{"formula": "LiMg", "sg": "P-6m2", "case": "on the lattice of LiPt", "xc": "DFT (PBEsol)", "lowest ω_opt(Γ) (< 0 if imaginary) [cm-1]": 212.3}
{"formula": "GeSi4Sn", "sg": "I-4m2, No. 119", "case": "+1.5% biaxial strain in the (001) plane", "xc": "DFT (PBEsol)", "lowest ω_opt(Γ) (< 0 if imaginary) [cm-1]": 78.05, "average lattice thermal conductivity at 300 K [W/m·K]": 29.88, "κph(300 K) perpendicular to the c axis [W/m·K]": 36.65, "isotopically pure lattice thermal conductivity κ_pure at 300 K, averaged over x, y and z [W/m·K]": 33.53}
{"formula": "InN2Sc", "sg": "P3m1, No. 156", "xc": "DFT (PBEsol)", "lowest ω_opt(Γ) (< 0 if imaginary) [cm-1]": 121.8, "⟨ε∞⟩": 6.910, "directionally averaged long-wavelength refractive index": 2.629}
{"formula": "AlIrTi", "sg": "I4mm, No. 107", "xc": "MACE-MPA-0 (machine-learned potential)", "lowest ω_opt(Γ) (< 0 if imaginary) [cm-1]": 121.1}
{"formula": "CuS", "sg": "P63/mmc, No. 194", "xc": "DFT (PBEsol)", "lowest ω_opt(Γ) (< 0 if imaginary) [cm-1]": 89.52}
{"formula": "Na2O", "sg": "Fm-3m, No. 225", "case": "-2% uniaxial strain along [001]", "xc": "DFT (PBEsol)", "lowest ω_opt(Γ) (< 0 if imaginary) [cm-1]": 238.1, "average lattice thermal conductivity at 300 K [W/m·K]": 8.701, "κph(300 K) perpendicular to the c axis [W/m·K]": 8.946, "c-axis κ_lat at 300 K [W/m·K]": 8.211, "isotopically pure lattice thermal conductivity κ_pure at 300 K, averaged over x, y and z [W/m·K]": 8.702}
{"formula": "C2NbTa", "sg": "P-3m1, No. 164", "xc": "r2SCAN meta-GGA", "lowest ω_opt(Γ) (< 0 if imaginary) [cm-1]": 93.22, "300 K lattice-scattering resistivity in the basal plane [micro-ohm cm]": 40.47, "e-ph resistivity at 300 K (I ∥ c) [micro-ohm cm]": 20.92, "e-ph coupling constant": 0.633, "mean free path le of conduction electrons at 300 K [nm]": 4.007}
{"formula": "Cu2NbTi", "sg": "P-6m2, No. 187", "xc": "SevenNet-0 (machine-learned potential)", "lowest ω_opt(Γ) (< 0 if imaginary) [cm-1]": 68.02}
{"formula": "TiRu3Al2", "sg": "P-3m1", "xc": "DFT (PBEsol)", "lowest ω_opt(Γ) (< 0 if imaginary) [cm-1]": 176.4, "300 K lattice-scattering resistivity in the basal plane [micro-ohm cm]": 14.12, "e-ph resistivity at 300 K (I ∥ c) [micro-ohm cm]": 17.42, "e-ph coupling constant": 0.268, "mean free path le of conduction electrons at 300 K [nm]": 8.125}
{"formula": "Au2Lu", "sg": "I4/mmm, No. 139", "xc": "DFT-LDA", "lowest ω_opt(Γ) (< 0 if imaginary) [cm-1]": 94.29}
{"formula": "AlN4Sc2Y", "sg": "P4/mmm, No. 123", "xc": "MACE-MPA-0 (machine-learned potential)", "lowest ω_opt(Γ) (< 0 if imaginary) [cm-1]": -279.6}
{"formula": "Sr2HfZrO6", "sg": "C2/m", "xc": "MACE-MPA-0 (machine-learned potential)", "lowest ω_opt(Γ) (< 0 if imaginary) [cm-1]": 72.99}
{"formula": "hexagonal B2Ta", "case": "+3.6% shear strain between [1-100] and [0001]", "xc": "r2SCAN meta-GGA", "lowest ω_opt(Γ) (< 0 if imaginary) [cm-1]": 392.8, "e-ph coupling constant": 1.197, "mean free path le of conduction electrons at 300 K [nm]": 5.313}
{"formula": "GaN2Y", "sg": "P-4m2, No. 115", "xc": "PET-MAD-S 1.6 (machine-learned potential)", "lowest ω_opt(Γ) (< 0 if imaginary) [cm-1]": 177.1, "average lattice thermal conductivity at 300 K [W/m·K]": 30.22, "κph(300 K) perpendicular to the c axis [W/m·K]": 35.07, "c-axis κ_lat at 300 K [W/m·K]": 20.51, "isotopically pure lattice thermal conductivity κ_pure at 300 K, averaged over x, y and z [W/m·K]": 30.54}
{"formula": "AlAsBN", "sg": "R3m, No. 160", "xc": "DFT (PBEsol)", "lowest ω_opt(Γ) (< 0 if imaginary) [cm-1]": 151.3, "average lattice thermal conductivity at 300 K [W/m·K]": 139.5, "κph(300 K) perpendicular to the c axis [W/m·K]": 162.9, "c-axis κ_lat at 300 K [W/m·K]": 92.86, "isotopically pure lattice thermal conductivity κ_pure at 300 K, averaged over x, y and z [W/m·K]": 140.8}
{"formula": "Ge3N8Si2Sn", "sg": "Pm, No. 6", "xc": "PET-OMat-S (machine-learned potential)", "lowest ω_opt(Γ) (< 0 if imaginary) [cm-1]": 83.36}
{"formula": "delafossite CuAlO2", "sg": "R-3m", "case": "+1% biaxial strain in the (0001) plane, other dimensions held", "xc": "PET-OMAD-S (machine-learned potential)", "lowest ω_opt(Γ) (< 0 if imaginary) [cm-1]": 144.7}
{"formula": "Cu2OSe", "sg": "P-6m2", "xc": "MACE-MPA-0 (machine-learned potential)", "lowest ω_opt(Γ) (< 0 if imaginary) [cm-1]": -30.93}
{"formula": "HfN2Nb", "sg": "P-6m2, No. 187", "xc": "PET-OMAD-S (machine-learned potential)", "lowest ω_opt(Γ) (< 0 if imaginary) [cm-1]": 137.2}
{"formula": "GeSi3", "sg": "P2/m, No. 10", "case": "+0.8% biaxial strain in the (001) plane", "xc": "GFN1-xTB (tight binding)", "lowest ω_opt(Γ) (< 0 if imaginary) [cm-1]": 69.09}
{"formula": "cristobalite-like BO4P", "xc": "DFT (PBEsol)", "lowest ω_opt(Γ) (< 0 if imaginary) [cm-1]": 222.9, "average lattice thermal conductivity at 300 K [W/m·K]": 48.06, "κph(300 K) perpendicular to the c axis [W/m·K]": 50.69, "isotopically pure lattice thermal conductivity κ_pure at 300 K, averaged over x, y and z [W/m·K]": 48.27}
{"formula": "cubic BaO3Ti", "case": "-2.4% uniaxial strain along [110]", "xc": "SevenNet-l3i5 (machine-learned potential)", "lowest ω_opt(Γ) (< 0 if imaginary) [cm-1]": -253.1}
{"formula": "MgGeO2", "sg": "R-3m", "xc": "DFT (PBEsol)", "lowest ω_opt(Γ) (< 0 if imaginary) [cm-1]": -100.2, "⟨ε∞⟩": 6.551, "directionally averaged long-wavelength refractive index": 2.559}
{"formula": "AlCoHfRh", "sg": "P4mm, No. 99", "xc": "DFT (PBEsol)", "lowest ω_opt(Γ) (< 0 if imaginary) [cm-1]": 134.4, "300 K lattice-scattering resistivity in the basal plane [micro-ohm cm]": 21.99, "e-ph resistivity at 300 K (I ∥ c) [micro-ohm cm]": 41.44, "mean free path le of conduction electrons at 300 K [nm]": 8.664}
{"formula": "Mo2Nb", "sg": "I4/mmm, No. 139", "xc": "r2SCAN meta-GGA", "lowest ω_opt(Γ) (< 0 if imaginary) [cm-1]": 192.2, "300 K lattice-scattering resistivity in the basal plane [micro-ohm cm]": 4.270, "e-ph resistivity at 300 K (I ∥ c) [micro-ohm cm]": 5.137, "e-ph coupling constant": 0.233, "mean free path le of conduction electrons at 300 K [nm]": 20.34}
{"formula": "Al5Co", "sg": "P2/m, No. 10", "xc": "EAM (force field)", "lowest ω_opt(Γ) (< 0 if imaginary) [cm-1]": 115.4}
{"formula": "Y2ScGaN4", "sg": "R-3m", "xc": "DFT (PBEsol)", "lowest ω_opt(Γ) (< 0 if imaginary) [cm-1]": 77.19, "average lattice thermal conductivity at 300 K [W/m·K]": 4.288, "κph(300 K) perpendicular to the c axis [W/m·K]": 5.023, "c-axis κ_lat at 300 K [W/m·K]": 2.818, "isotopically pure lattice thermal conductivity κ_pure at 300 K, averaged over x, y and z [W/m·K]": 4.293}
{"formula": "RhRu2Ta", "sg": "P4/mmm, No. 123", "xc": "r2SCAN meta-GGA", "lowest ω_opt(Γ) (< 0 if imaginary) [cm-1]": 126.4}
{"formula": "periclase (MgO)", "case": "+1.2% biaxial strain in the (001) plane", "xc": "DFT (PBEsol)", "lowest ω_opt(Γ) (< 0 if imaginary) [cm-1]": 348.6}
{"formula": "pyrite-type RuS2", "xc": "DFT (PBEsol)", "lowest ω_opt(Γ) (< 0 if imaginary) [cm-1]": 178.6, "average lattice thermal conductivity at 300 K [W/m·K]": 37.03, "isotopically pure lattice thermal conductivity κ_pure at 300 K, averaged over x, y and z [W/m·K]": 40.59, "experiment": "thermal conductivity = 20 W/(m K) (polycrystal, 300 K)"}
{"formula": "AgAuInSb", "sg": "P3m1, No. 156", "xc": "DFT (PBEsol)", "lowest ω_opt(Γ) (< 0 if imaginary) [cm-1]": 71.03, "300 K lattice-scattering resistivity in the basal plane [micro-ohm cm]": 11.34, "e-ph resistivity at 300 K (I ∥ c) [micro-ohm cm]": 17.26, "e-ph coupling constant": 0.435, "mean free path le of conduction electrons at 300 K [nm]": 10.64}
{"formula": "AlInN3Sc", "sg": "P3m1, No. 156", "xc": "DFT (PBEsol)", "lowest ω_opt(Γ) (< 0 if imaginary) [cm-1]": 131.1, "⟨ε∞⟩": 8.191, "directionally averaged long-wavelength refractive index": 2.862, "extraordinary minus ordinary refractive index": -0.010}